Calculated properties

L12 zirconium trialuminide [#221] was studied in PET-OMat-S (machine-learned potential), where its Hill shear modulus equals 63.40 GPa, its E_Hill equals 158.4 GPa, its elastic constant C11 equals 172.9 GPa, its elastic constant C12 equals 71.42 GPa, its elastic constant C44 equals 73.56 GPa and its Poisson's ratio (Voigt–Reuss–Hill average) equals 0.249. Experimentally, ZrAl3 (I4/mmm) has a Young's modulus of 200 GPa (295 K, Berkovich nanoindentation) and a Poisson's ratio of 0.19 (single crystal).